Compound & Space group & System & Theory & Remark & Result & experimental value \\
\hline
In4SnS8 & R3m & - & r2SCAN meta-GGA & signs depend on the cell's orientation & linear electrooptic coefficient r33 (electronic only) 3.90 pm/V; linear electrooptic coefficient r22 (electronic only) 1.75 pm/V; linear electrooptic coefficient r13 (electronic only) -1.37 pm/V; linear electrooptic coefficient r51 (electronic only) -1.32 pm/V & - \\
SiH3I & Pmn21 & - & rVV10 & - & calculated E_gap 2.97 eV & - \\
Ga2AlN3 & Imm2 & - & HSE06 hybrid DFT & - & calculated minimum direct band gap 3.77 eV; calculated electronic band gap Eg with SOC included 3.76 eV & Ga2AlN3 (alloy, P63mc): band gap 4.09 eV (film, photoluminescence peak) \\
Ca2VO4 & Cmce & - & r2SCAN+U & the magnetic order is undecided & largest site-resolved magnetic moment 0.76 μ_B; magnetic polarization J 0.00 T; E(lowest non-FM order) − E(FM) -1 meV per magnetic atom & - \\
Au3In3Sb & R-3 & - & r2SCAN meta-GGA & - & average atomic basin volume of gold from Bader analysis 26.6 Å³; average atomic basin volume of indium from Bader analysis 22.4 Å³; average atomic basin volume of antimony from Bader analysis 25.3 Å³ & - \\
Ca2ScPd9 & P4/mmm & - & r2SCAN meta-GGA & - & average QTAIM charge of Ca 1.33 e; average QTAIM charge of Sc 1.67 e; average QTAIM charge of Pd -0.48 e & - \\
TiZnSb & P4/nmm & - & r2SCAN meta-GGA & - & magnetic polarization J 0.067 T; Fermi-level spin polarization -41 % & - \\
Ba3Zr2O7 & I4/mmm & neutral O vacancy, O-rich & r2SCAN meta-GGA & - & energy of formation 6.65 eV & - \\
Rb2PdI2Br4 & I4/mmm & - & r2SCAN+rVV10 & - & F_vib(50 K) 14 meV/atom; F_vib(100 K) 3 meV/atom; F_vib(200 K) -33 meV/atom; F_vib(298 K) -81 meV/atom; F_vib(600 K) -272 meV/atom; F_vib(1000 K) -586 meV/atom & - \\
Mg2GaPN4 & Pmn21 & - & r2SCAN meta-GGA & - & calculated Eg (nonpolar reference) 1.26 eV & - \\
LaZr2NbO8 & I-4 & - & mBEEF & doubtful: it includes the strain energy of another functional's geometry & formation enthalpy -3.54 eV atom⁻¹ & - \\
NiO & I4/m & - & PBEsol+DMFT & - & maximum long-time d-shell magnetic moment in the paramagnetic phase 1.827 μ_B; max. instantaneous d moment 1.877 μ_B & - \\
AgNpO4 & P21/c & - & r2SCAN shifted to the HSE06 gap & - & calculated energy difference ΔE (absorption onset minus band gap) 0.11 eV; lowest photon energy with direct absorption coefficient α_dir ≥ 10 μm⁻¹ 2.40 eV; direct absorption coefficient at 589 nm 1.4 per μm; theoretical maximum power conversion efficiency of a 0.5 μm thick solar cell from direct absorption 18.2 % & - \\
Ba2Cu2TeSeF2 & P4mm & - & r2SCAN shifted to the HSE06 gap & - & n(0) 2.38; high-frequency relative permittivity 5.68; 589 nm refractive index 2.56; long-wavelength birefringence 0.156; 589 nm birefringence 0.237; lowest photon energy with direct absorption coefficient α_dir ≥ 1 μm⁻¹ 2.72 eV & - \\
double perovskite Ba2ScNbO6 & Fm-3m & - & HSE06 hybrid DFT & - & calculated minimum direct band gap 4.239 eV & - \\
Ca2BeN2 & I4/mmm & - & r2SCAN meta-GGA & - & D_calc 2.69 g/cm³; E_compound − E_competing phases -31 meV/atom; cohesion energy 4.65 eV atom⁻¹ & - \\
Cs2KHfOF5 & I4mm & - & r2SCAN meta-GGA & - & principal EFG component Vzz at the O site -4.31 ×10²¹ V/m²; EFG asymmetry parameter η at the O site 0.00; magnitude of the O quadrupole coupling constant 2.67 MHz; highest ν_NQR(O) 0.801 MHz & - \\
BiGaIr2S6 & P21/m & Bi on Ir's site, site 2e at 0.46 0.25 0.35, in the growth that favours it most & r2SCAN with HSE06 band edges & further charges may be stable & formation energy at the VBM for charge state +2 0.43 eV; formation energy at the VBM for charge state +1 0.80 eV; formation energy at the VBM for charge state 0 1.44 eV & - \\
MgScAlS4 & Imma & - & r2SCAN meta-GGA & - & distance to the convex hull 30 meV/atom; cohesion energy 4.72 eV atom⁻¹; D_calc 2.66 g/cm³ & - \\
Zn2Ge2As3P & C2 & Sb-for-Ge substitution (Sb_Ge) & r2SCAN with HSE06 band edges & - & full width at half maximum of the emission band at 300 K for hole capture at charge 0 0.24 eV & - \\
Y3Zr2Sb3 & P63/mcm & - & r2SCAN+rVV10 & - & yttrium 4d occupation number per atom 2.2; Y 4d-band center vs. EF (occupied states) -1.90 eV; zirconium 4d occupation number per atom 3.2; Zr 4d-band center vs. EF (occupied states) -1.77 eV; antimony 5s occupation number per atom 1.5; Sb 5s-band center vs. EF (occupied states) -10.07 eV & - \\
Mg2V2O7 & P-1 & Al on Mg's site, site 2i at 0.01 0.29 0.08, in the growth that favours it most & r2SCAN with HSE06 band edges & further charges may be stable & formation energy at the VBM for charge state +1 -2.73 eV; formation energy at the VBM for charge state 0 0.47 eV & - \\
CrAsTe & P213 & - & r2SCAN shifted to the HSE06 gap & - & direct absorption coefficient at 589 nm 26 per μm; theoretical maximum power conversion efficiency of a 0.5 μm thick solar cell from direct absorption 22.1 % & - \\
C6H7N5O4S & P-1 & - & r2SCAN+rVV10 & - & volume per atom 9.8 Å^3/atom & volume 10.37 Å³/atom (298 K, diffraction) \\
InGa2Te3 & C2/m & (20-1) surface & r2SCAN+rVV10 & - & surface ionisation energy 5.22 eV & - \\
NbAu2 & Immm & - & DFT (PBEsol) & - & polycrystalline Poisson's ratio ν (Hill average) 0.356; speed of sound (longitudinal, polycrystalline) 4.249 km/s; transverse acoustic velocity vT in polycrystalline form 2.010 km/s; Debye temperature from elastic constants 262.7 K & - \\
Mg3ZnSe4 & P-43m & Al-for-Mg substitution (Al_Mg), at the chemical potential limit most favorable to the defect & r2SCAN+rVV10 with HSE06 band edges & - & formation energy at the VBM for charge state +1 -2.08 eV; formation energy at the VBM for charge state 0 1.11 eV; formation energy at the VBM for charge state -1 4.79 eV & - \\
Ag2SnBi & P4/mmm & - & r2SCAN meta-GGA & - & magnitude of the Bi quadrupole coupling constant 44.3 MHz; highest ν_NQR(Bi) 7.39 MHz & - \\
La5Ge6 & Cmmm & - & r2SCAN meta-GGA & - & bulk elastic modulus 68 GPa & - \\
Dy(IO3)3 & P21/c & vacant O site (Va_O), Wyckoff position 4e at (0.22, 0.21, 0.82), chemical potentials fixed by the host's decomposition products & r2SCAN with HSE06 band edges & further charges may be stable & formation energy (EF = Eg/2) 1.71 eV & - \\
MgFe(CO3)2 & R-3 & - & HSE06 hybrid DFT & - & calculated minimum direct band gap 3.94 eV & - \\
NiVTe2 & Pmna & - & r2SCAN+rVV10 & - & distance between the nearest nickel and tellurium atoms 2.49 angstrom; distance between the nearest nickel and vanadium atoms 2.59 angstrom & - \\